Calculated properties

Formula & Symmetry & System & Method & Remark & Result & measured \\
\hline
AgH6IrLi2 & P-3m1 & - & r2SCAN & - & distance to the convex hull 41 meV per atom; atomisation energy per atom 3.03 eV/atom; density 4.96 g cm⁻³; energy of formation including the spin-orbit interaction -0.315 eV/atom & - \\
cobalt(II) selenide (CoSe) & P-3m1 & - & r²SCAN+rVV10 & - & magnetic moment per atom 0.0 μB per atom & - \\
zinc orthotitanate (Zn2TiO4) & Imma & electron carriers & r²SCAN+SOC & - & S (600 K, doping 1e+18 cm⁻³) -618 uV/K; S (600 K, doping 1e+19 cm⁻³) -421 uV/K; S (600 K, doping 1e+20 cm⁻³) -234 uV/K; S (600 K, doping 1e+21 cm⁻³) -100 uV/K & - \\
sanmartinite (zinc tungstate) & - & - & r2SCAN & - & elastic stiffness constant C11 243 GPa; elastic stiffness constant C12 111 GPa; elastic stiffness constant C13 125 GPa; elastic stiffness constant C22 215 GPa; elastic stiffness constant C23 120 GPa; elastic stiffness constant C33 301 GPa & - \\
SrZn5 & Pnma & - & r2SCAN & - & V/N 19 Å³ per atom & volume 19.59 Å³/atom (diffraction) \\
BaO9Te4 & C2/c & - & r²SCAN0 & - & clamped-ion dielectric permittivity ε(∞) 3.68 & - \\
ScAgCuGa & F-43m & - & HSE06 & - & density of electronic states g(E) within roughly 0.4 eV on either side of the Fermi level 0.278 states/eV per atom; G_Hill 28.22 GPa; polycrystalline Young's modulus (Hill) 77.47 GPa; elastic stiffness constant C11 116.4 GPa; elastic stiffness constant C12 93.69 GPa; elastic stiffness constant C44 50.99 GPa & - \\
AuGeLaZn2 & I4mm & - & r2SCAN & - & mean imaginary part of the interband dielectric function from 800 to 2500 nm 20 & - \\
orthorhombic lanthanum lutetium oxide & - & - & HSE06+BSE & doubtful & Eb^exc of the direct-exciton ground state 0.526 eV; energy of the first bright exciton 5.786 eV; refractive index at 589 nm including excitonic effects 2.088 & - \\
InxGa1−xP (x = 0.9375)/InxAl1−xAs (x = 0.5625) heterojunction, coherently strained to (001)-oriented InP & - & - & HSE06+SOC & - & conduction band offset ΔEc (positive if lower in the first layer) 0.140 eV; valence band offset ΔEv (positive if lower in the second layer) -0.211 eV; calculated band gap of the first layer 1.365 eV; calculated band gap of the second layer 1.293 eV & - \\
Br6GaNa2Tl3 & C2/m & - & r²SCAN+rVV10 & - & EFG tensor eigenvalue Vzz for Na 0.159 ×10²¹ V/m²; asymmetry parameter η of the Na EFG tensor 0.87; size of the Na NMR quadrupolar coupling CQ 0.400 MHz; highest NQR transition frequency for Na 0.224 MHz; EFG tensor eigenvalue Vzz for Ga 1.04 ×10²¹ V/m²; asymmetry parameter η of the Ga EFG tensor 0.08 & - \\
AgCs3F6 & I4/mmm & - & r2SCAN & - & distance to the convex hull 23 meV per atom; atomisation energy per atom 3.32 eV/atom; density 4.68 g cm⁻³ & - \\
Co6Ge6Zr & Immm & - & r2SCAN & - & shortest Co–Ge bond length 2.38 angstrom; smallest germanium–germanium separation d_min 2.44 angstrom; shortest Zr–Ge bond length 2.62 angstrom & - \\
Ba2CuO4 & I4/mmm & - & r2SCAN & - & (ρλ)_max (worst transport axis) 116 ×10⁻¹⁶ Ω m² & - \\
AlB2-type VB2 & P6/mmm & +1.5% shear strain between [0001] and [1-100] & LDA & - & density of electronic states g(E) within roughly 0.2 eV on either side of the Fermi level 0.390 states/eV per atom; average vF 5.036 10⁵ m/s; E(ε) − E(0) 1.329 meV per atom; shearing stress (τ) 3.779 GPa & - \\
GeSiTi2Y2 & Imma & - & vdW-DF3-opt1 & - & V/N 20 Å³ per atom & - \\
ternary skutterudite Rh2Ge3Se3 & R-3 & Sb on Se's site, site 18f at 0.02 0.19 0.33, in the growth that favours it most & r²SCAN with HSE06 band edges & - & formation energy with the Fermi level at midgap 0.16 eV & - \\
Sc4Pd3Zn2 & C2/m & - & r2SCAN & - & (ρλ)_max (worst transport axis) 19.5 ×10⁻¹⁶ Ω m² & - \\
C5H8Te3 & C2/c & - & r²SCAN+D3(BJ) & - & orientationally averaged effective hole mass (harmonic average) 1.276 m₀ & - \\
CdCsInTe3 & C2/c & at the r2SCAN+rVV10 geometry & G0W0 from HSE06 & - & calculated electronic band gap 2.7 eV & band gap 1.78 eV (monoclinic) \\
non-crystalline As37Te17Se46 & - & - & r²SCAN+rVV10 & a learned potential made the glass & average As Born effective charge Z* 1.69 e; average Se Born effective charge Z* -1.29 e; average Te Born effective charge Z* -0.17 e & - \\
C4CrMo3 & P-6m2 & - & r2SCAN & - & density 8.18 g cm⁻³; energy relative to competing phases 76 meV per atom; atomisation energy per atom 6.40 eV/atom; density of states at the Fermi level 0.26 per eV per atom & - \\
CFK3O3 & R-3c & Sr_K defect & r²SCAN with HSE06 band edges & further charges may be stable & unpaired-spin count for q = +1 0.00; unpaired-spin count for q = 0 1 & - \\
α-NaFeO2-type potassium bismuth sulfide & - & - & r²SCAN+SOC & The undoped crystal's own electrons and holes change the coefficient by 10 μV/K or more up to 10¹⁸ per cm³ at 900 K, and the second set's often at heavier doping and lower temperature too. Those values hang on the gap, and on giving electrons and holes the same relaxation time. r2SCAN usually makes a gap too narrow. HSE06 gives these bands a gap of 1.54 eV & intrinsic thermopower at 900 K with a scattering rate proportional to the density of states -639 uV/K & - \\
CdS5SeZn5 & P2 & - & PBEsol & - & incompressibility 73 GPa & - \\
SrBr2·H2O & Pnma & - & r2SCAN & - & EFG tensor eigenvalue Vzz for Sr -3.82 ×10²¹ V/m²; asymmetry parameter η of the Sr EFG tensor 0.27; size of the Sr NMR quadrupolar coupling CQ 28.2 MHz; highest NQR transition frequency for Sr 4.67 MHz; EFG tensor eigenvalue Vzz for O -13.8 ×10²¹ V/m²; asymmetry parameter η of the O EFG tensor 0.81 & - \\
1L-WTeSe/1L-InSe & - & - & HSE06 with r²SCAN's spin-orbit shift & - & calculated band gap of the bottom layer 2.39 eV; calculated band gap of the top layer 1.49 eV & - \\
Mg2PdZr & Cmcm & - & r2SCAN & - & small-sphere absorption in water over the 400–700 nm range 21 μm²/μm³; small-sphere absorption in water over the 700–1350 nm range 4.3 μm²/μm³ & - \\
AsIn2P & P3m1 & (0001) biaxial strain, ε = +2.4% & OFR2 & - & E(ε) − E(0) 10.70 meV per atom; mean in-plane normal stress in the tension-positive convention 2.909 GPa & - \\
Ni2SnU2 & P4/mbm & (100) face, 10.0 Å thin film & r2SCAN & doubtful: the cell isn't fully relaxed & magnetic moment per atom 0.8 μB per atom & - \\
CsRbCa2Bi2 & P4mm & at 300 K & r²SCAN+rVV10 & - & κL along a 1.7 W/(m K); lattice thermal conductivity along the b axis 1.7 W/(m K); c-axis lattice thermal conductivity 0.69 W/(m K) & - \\
Fe2GaZn & P4/mmm & - & r2SCAN & - & ΔHf -0.1 eV/atom & - \\